Computed values

## LaAsS3 in P21/m
HSE06 hybrid DFT results
calculated least direct gap: 2.34 eV
calculated band gap with spin-orbit coupling: 2.34 eV

## InGeO3 in P-31m
r2SCAN meta-GGA results
calculated least direct gap: 2.18 eV

## CsAg3TiSe4 in P-43m
r2SCAN+rVV10 results
calculated least direct gap: 2.00 eV

## Si7C9 in P3m1
HSE06 hybrid DFT results
calculated least direct gap: 2.74 eV

## Ag2SiS3 in P21/c
HSE06 hybrid DFT results
calculated least direct gap: 2.73 eV

## TlBrF2 in C2/m
HSE06 hybrid DFT results
calculated least direct gap: 2.69 eV
calculated band gap with spin-orbit coupling: 2.50 eV
calculated least direct gap with spin-orbit coupling: 2.63 eV

## cubic perovskite rubidium cobalt fluoride
r2SCAN0 results
calculated least direct gap: 6.75 eV

## AgPSe3F6 in C2/m
HSE06 hybrid DFT results
calculated least direct gap: 2.87 eV
calculated band gap with spin-orbit coupling: 2.83 eV

## Tb5V2O12 in P-1
HSE06 hybrid DFT results
remark: 4f levels left out
calculated least direct gap: 1.73 eV

## BiCr(PO4)2 in P-3m1
HSE06 hybrid DFT results
calculated least direct gap: 4.88 eV
calculated band gap with spin-orbit coupling: 4.26 eV

## K3SmAs2S8 in C2/c
r2SCAN+rVV10 results
remark: 4f levels left out
calculated least direct gap: 2.13 eV
expt.: band gap 2.2 eV (UV/vis/NIR spectroscopy)

## Cs2W6Br3Cl11 in R3
HSE06 hybrid DFT results
calculated least direct gap: 4.28 eV
calculated band gap with spin-orbit coupling: 4.01 eV

## NaHoCdCl6 in P-31c
r2SCAN+rVV10 results
remark: 4f levels left out
calculated least direct gap: 4.94 eV

## Sr2ReO4 in I4/m
HSE06 hybrid DFT results
calculated least direct gap: 2.30 eV
density: 5.88 g/cm³
energy above competing phases: 6 meV/atom

## ZnCoTi(PO4)3 in R3c
HSE06 hybrid DFT results
calculated least direct gap: 3.07 eV

## C15H12N2O3 in P21
r2SCAN+rVV10 results
calculated least direct gap: 3.66 eV

## ScPaV2O8 in I-4
HSE06 hybrid DFT results
calculated least direct gap: 2.25 eV
calculated band gap with spin-orbit coupling: 2.18 eV

## Ag2HgGeSe4 in I-4
r2SCANh results
calculated least direct gap: 0.81 eV
calculated band gap with spin-orbit coupling: 0.74 eV
density: 6.29 g/cm³
energy above competing phases: -2 meV/atom

## NiRuS4 in P21/c
HSE06 hybrid DFT results
calculated least direct gap: 1.82 eV

## ScSeS in C2/m
HSE06 hybrid DFT results
calculated least direct gap: 1.86 eV
calculated band gap with spin-orbit coupling: 1.77 eV

## HZO (HfZrO4) in P21
HSE06 hybrid DFT results
calculated least direct gap: 5.84 eV
calculated band gap with spin-orbit coupling: 5.68 eV

## YU2O6 in Imm2
HSE06 hybrid DFT results
calculated least direct gap: 1.87 eV

## wurtzite-derived Zn3MoN4
r2SCAN meta-GGA results
calculated least direct gap: 2.73 eV

## C6H10Ba2O12S2 in P21/m
HSE06 hybrid DFT results
calculated least direct gap: 4.81 eV
calculated band gap with spin-orbit coupling: 4.77 eV

## cobalt pyroborate (Co2B2O5) in P-1
HSE06 hybrid DFT results
calculated least direct gap: 4.58 eV

## SrLaInO4 in Pca21
HSE06 hybrid DFT results
calculated least direct gap: 4.31 eV

## LiCuCO3 in Ibca
HSE06 hybrid DFT results
calculated least direct gap: 4.25 eV
calculated band gap with spin-orbit coupling: 4.25 eV

## AlTi4Te8 in F-43m
HSE06 hybrid DFT results
calculated least direct gap: 0.56 eV

## BaAg2Se2 in I4/mmm
HSE06 hybrid DFT results
calculated least direct gap: 1.71 eV
calculated band gap with spin-orbit coupling: 1.64 eV

## KCoScBr6 in C2
r2SCAN+U+rVV10 results
calculated least direct gap: 3.00 eV

## MgVO2 in P21/c
HSE06 hybrid DFT results
calculated least direct gap: 2.67 eV

## Sm2ZrS5 in Pnma
HSE06 hybrid DFT results
remark: 4f levels left out
calculated least direct gap: 1.88 eV